Computed values

With DFT-r2SCAN, we obtain for CaSeO3 [#14] a field gradient Vzz (Ca) of -2.24 ×10²¹ V/m², a field gradient's asymmetry (Ca) of 0.38, a quadrupole coupling size (Ca) of 2.21 MHz, a highest NQR line (Ca) of 0.465 MHz, a field gradient Vzz (Se) of -36.2 ×10²¹ V/m² and a field gradient's asymmetry (Se) of 0.03.
Calculations on Y2NiRh [#123] with DFT-r2SCAN yield a field gradient Vzz (Y) of -2.47 ×10²¹ V/m², a field gradient's asymmetry (Y) of 0.73, a field gradient Vzz (Ni) of 0.03 ×10²¹ V/m², a field gradient Vzz (Rh) of -0.93 ×10²¹ V/m² and a field gradient's asymmetry (Rh) of 0.00.
With DFT-r2SCAN, we obtain for alpha-LiAlO2 a field gradient Vzz (Li) of 0.013 ×10²¹ V/m², a field gradient's asymmetry (Li) of 0.00, a quadrupole coupling size (Li) of 0.012 MHz, a highest NQR line (Li) of 0.006 MHz, a field gradient Vzz (Al) of 0.60 ×10²¹ V/m² and a field gradient's asymmetry (Al) of 0.00. Experimentally, LiAlO2 (P41212) has a field gradient asymmetry of 0.69 (for Li, by nuclear magnetic resonance, on a single crystal), a quadrupole coupling of 0.115 MHz (for Li, for ⁷Li, by nuclear magnetic resonance, on a single crystal) and a field gradient asymmetry of 0.656 (for Al, by nuclear magnetic resonance, on a single crystal).
Calculations on BaPdAl2 [#63] with DFT-r2SCAN yield a field gradient Vzz (Ba) of 13.8 ×10²¹ V/m², a field gradient's asymmetry (Ba) of 0.93, a quadrupole coupling size (Ba) of 78.7 MHz, a highest NQR line (Ba) of 44.7 MHz, a field gradient Vzz (Pd) of 8.26 ×10²¹ V/m² and a field gradient's asymmetry (Pd) of 0.21.
With r²SCAN+U, we obtain for Rb3K3PuBr8 [#166] a field gradient Vzz (Rb) of -1.71 ×10²¹ V/m², a field gradient's asymmetry (Rb) of 0.70, a quadrupole coupling size (Rb) of 5.53 MHz, a highest NQR line (Rb) of 2.98 MHz, a field gradient Vzz (K) of 0.59 ×10²¹ V/m² and a field gradient's asymmetry (K) of 0.53.
With DFT-r2SCAN, we obtain for RbTlPtF6 [P312] a field gradient Vzz (Rb) of 1.50 ×10²¹ V/m², a field gradient's asymmetry (Rb) of 0.00, a quadrupole coupling size (Rb) of 4.83 MHz, a highest NQR line (Rb) of 2.41 MHz, a field gradient Vzz (Tl) of 11.7 ×10²¹ V/m² and a field gradient's asymmetry (Tl) of 0.00.
With DFT-r2SCAN, we obtain for Pt4GaBi5 [C2/m] a field gradient Vzz (Ga) of 11.0 ×10²¹ V/m², a field gradient's asymmetry (Ga) of 0.06, a quadrupole coupling size (Ga) of 45.5 MHz and a highest NQR line (Ga) of 22.8 MHz.
With DFT-r2SCAN, we obtain for Ba6Ag2N [P21/c] a field gradient Vzz (N) of 0.51 ×10²¹ V/m², a field gradient's asymmetry (N) of 0.91, a quadrupole coupling size (N) of 0.254 MHz and a highest NQR line (N) of 0.248 MHz.
Calculations on BaZn2GaSn [#107] with DFT-r2SCAN yield a field gradient Vzz (Ba) of 4.11 ×10²¹ V/m², a field gradient's asymmetry (Ba) of 0.00, a quadrupole coupling size (Ba) of 23.5 MHz, a highest NQR line (Ba) of 11.7 MHz, a field gradient Vzz (Zn) of -2.84 ×10²¹ V/m² and a field gradient's asymmetry (Zn) of 0.28.
With DFT-r2SCAN, we obtain for BaLaZn4 [#191] a field gradient Vzz (Ba) of -6.03 ×10²¹ V/m², a field gradient's asymmetry (Ba) of 0.00, a quadrupole coupling size (Ba) of 34.4 MHz, a highest NQR line (Ba) of 17.2 MHz, a field gradient Vzz (La) of 12.5 ×10²¹ V/m² and a field gradient's asymmetry (La) of 0.00.
Calculations on AgCr2S4 [#12] with DFT-r2SCAN yield a field gradient Vzz (Ag) of -2.44 ×10²¹ V/m², a field gradient's asymmetry (Ag) of 0.87, a field gradient Vzz (Cr) of -0.82 ×10²¹ V/m², a field gradient's asymmetry (Cr) of 0.41, a quadrupole coupling size (Cr) of 2.98 MHz and a highest NQR line (Cr) of 1.53 MHz.
With r²SCAN+U+rVV10, we obtain for LaFe2Br8 [Cm] a field gradient Vzz (La) of -4.96 ×10²¹ V/m², a field gradient's asymmetry (La) of 0.64, a quadrupole coupling size (La) of 24.7 MHz and a highest NQR line (La) of 5.06 MHz.
With DFT-r2SCAN, we obtain for LiMnIO6 [#149] a field gradient Vzz (O) of 12.2 ×10²¹ V/m², a field gradient's asymmetry (O) of 0.85, a quadrupole coupling size (O) of 7.53 MHz and a highest NQR line (O) of 2.04 MHz.
With DFT-r2SCAN, we obtain for K2LaAcO4 [#10] a field gradient Vzz (La) of 17.0 ×10²¹ V/m², a field gradient's asymmetry (La) of 0.13, a quadrupole coupling size (La) of 84.6 MHz, a highest NQR line (La) of 18.1 MHz, a field gradient Vzz (Ac) of 45.7 ×10²¹ V/m² and a field gradient's asymmetry (Ac) of 0.23.
Calculations on SrInSnH [P3m1] with r²SCAN+rVV10 yield a field gradient Vzz (Sr) of 2.64 ×10²¹ V/m², a field gradient's asymmetry (Sr) of 0.00, a quadrupole coupling size (Sr) of 19.5 MHz, a highest NQR line (Sr) of 3.25 MHz, a field gradient Vzz (In) of 7.63 ×10²¹ V/m² and a field gradient's asymmetry (In) of 0.00.
With DFT-r2SCAN, we obtain for Zr2Ta3Mo [#166] a field gradient Vzz (Zr) of 2.81 ×10²¹ V/m², a field gradient's asymmetry (Zr) of 0.00, a quadrupole coupling size (Zr) of 12.0 MHz, a highest NQR line (Zr) of 3.59 MHz, a field gradient Vzz (Ta) of 10.8 ×10²¹ V/m² and a field gradient's asymmetry (Ta) of 0.08.